{"formula": "Na₂CaMg₃Al₂S₈", "sg": "P1, triclinic", "xc": "r²SCAN, of the electrons alone, at long wavelengths", "birefringence δ": 0.018, "refractive index n": 1.915}
{"formula": "NbSbO4", "sg": "Pna21", "xc": "r²SCANh, of the electrons alone, at long wavelengths", "birefringence δ": 0.032, "refractive index n": 2.295, "measured": "refractive index = 2.419 (stibiocolumbite, at 589 nm, middle principal value, natural mineral, may contain Ta)"}
{"formula": "chalcopyrite lithium aluminum telluride", "xc": "r²SCANh, of the electrons alone, at long wavelengths", "birefringence δ": 0.052, "refractive index n": 2.324}
{"formula": "SrCdB₂O₅", "sg": "C2/c, monoclinic", "xc": "r²SCANh, of the electrons alone, at long wavelengths", "birefringence δ": 0.033, "refractive index n": 1.733}
{"formula": "pre-perovskite lead titanate", "sg": "I4/m, tetragonal", "xc": "r²SCANh, of the electrons alone, at long wavelengths", "birefringence δ": 0.015, "refractive index n": 2.241, "measured": "PbTiO3 (P4mm): refractive index = 2.668 (ceramic, at 633 nm, 300 K, ellipsometry)"}
{"formula": "Fe₂WO₆ (iron tungsten oxide)", "sg": "Pbcn, orthorhombic", "xc": "HSE06, on the structure from r²SCAN+U, of the electrons alone, at long wavelengths", "birefringence δ": 0.112, "refractive index n": 2.475}
{"formula": "K₂CuAs (potassium copper arsenide)", "sg": "Cmcm, orthorhombic", "xc": "HSEsol, of the electrons alone, at long wavelengths", "birefringence δ": 0.403, "refractive index n": 2.368}
{"formula": "CuNbO₃ (copper niobium oxide)", "sg": "C2/m, monoclinic", "xc": "r²SCANh, of the electrons alone, at long wavelengths", "birefringence δ": 0.198, "refractive index n": 2.246}
{"formula": "Ga₂Al₄O₉ (gallium aluminum oxide)", "sg": "C2/m, monoclinic", "xc": "r²SCANh, of the electrons alone, at long wavelengths", "birefringence δ": 0.027, "refractive index n": 1.767}
{"formula": "marcasite lithium superoxide", "xc": "HSE06, on the structure from r²SCAN, of the electrons alone, at long wavelengths", "birefringence δ": 0.124, "refractive index n": 1.653}
{"formula": "K2CdSnTeSeS2", "sg": "P1", "xc": "r²SCANh, of the electrons alone, at long wavelengths", "birefringence δ": 0.359, "refractive index n": 2.223}
{"formula": "YAgTe₂ (yttrium silver telluride)", "sg": "P-42₁m, tetragonal", "xc": "r²SCANh, of the electrons alone, at long wavelengths", "birefringence δ": 0.137, "refractive index n": 2.968}
{"formula": "MgZnSi₂P₄", "sg": "I-4, tetragonal", "xc": "HSEsol, of the electrons alone, at long wavelengths", "birefringence δ": 0.011, "refractive index n": 2.882}
{"formula": "Cd4O3(OH)2", "sg": "P-3m1", "xc": "r²SCAN, of the electrons alone, at long wavelengths", "birefringence δ": 0.194, "refractive index n": 2.170}
{"formula": "Sc₃Ga₅O₁₂ (scandium gallium oxide)", "sg": "Ia-3d, cubic", "xc": "r²SCAN, of the electrons alone, at long wavelengths", "birefringence δ": 0.000, "refractive index n": 2.046}
{"formula": "Ca2MgO3", "sg": "P-3m1", "xc": "r²SCAN0, of the electrons alone, at long wavelengths", "birefringence δ": 0.002, "refractive index n": 1.783}